First-principles data

Crystal, Symmetry, experiment, Theory, Remark, Result
RbTh2Se6, Immm, -, r2SCAN+rVV10, "metallic, and in good metals electrons carry most of the heat", bulk over shear modulus 1.78; longitudinal sound speed 3.45 km/s; transverse sound speed 1.96 km/s; mean sound speed 2.18 km/s; Debye temperature 210 K; minimum lattice thermal conductivity 0.43 W/(m K)
rocksalt ZnS, Fm-3m, "ZnS (8-layer polytype, P63mc): volume 19.71 Å³/atom (diffraction)", DFT-LDA, -, volume 15.4 Å³ per atom